At the DFT-HSE06 level, lithium ruthenium oxide (Li2RuO3) (No. 12) shows a sizes of the largest moments within atomic spheres (Ru) of 0.64 μB.
According to DFT-HSE06, Ce2PmSm3N6 (C2/m) (remark: 4f moments left out) has a sizes of the largest moments within atomic spheres (Ce) of 0.75 μB.
At the DFT-HSE06 level, MnBr2Cl (No. 52) shows a sizes of the largest moments within atomic spheres (Mn) of 3.97 μB and a sizes of the largest moments within atomic spheres (Br) of 0.10 μB.
According to DFT-HSE06, potassium silver manganese chloride (KAgMnCl4) (No. 11) has a sizes of the largest moments within atomic spheres (Mn) of 4.31 μB.
According to DFT-HSE06, LaBiMn2O6 (Pmc21) has a sizes of the largest moments within atomic spheres (Mn) of 3.35 μB.
According to DFT-HSE06, francium barium nickel fluoride (FrBa2Ni2F9) (No. 160) has a sizes of the largest moments within atomic spheres (Ni) of 1.75 μB.
According to DFT-HSE06, manganese indium chromium oxide (MnInCrO4) (No. 74) has a sizes of the largest moments within atomic spheres (Mn) of 4.08 μB and a sizes of the largest moments within atomic spheres (Cr) of 2.50 μB.
At the DFT-HSE06 level, silver magnesium chromium fluoride (AgMgCrF6) (No. 163) shows a sizes of the largest moments within atomic spheres (Cr) of 2.44 μB.
At the DFT-HSE06 level, zinc chromium oxide (Zn2Cr3O8) (No. 186) shows a sizes of the largest moments within atomic spheres (Cr) of 1.77 μB and a sizes of the largest moments within atomic spheres (O) of 0.14 μB.
At the DFT-HSE06 level, lithium barium vanadium chloride (LiBaVCl6) (No. 149) shows a sizes of the largest moments within atomic spheres (V) of 1.76 μB.
At the DFT-HSE06 level, V5O12 (P21/c) shows a sizes of the largest moments within atomic spheres (V) of 0.72 μB.
According to DFT-HSE06, Sr3Fe2O7 (I4/mmm) has a sizes of the largest moments within atomic spheres (Fe) of 3.51 μB. In the lab, it shows an ordered moment of 3.58 μB (for Fe, give or take 0.11, the in-plane moment of an elliptical helix, smaller along c, at 10 K, by neutron diffraction, on a single crystal).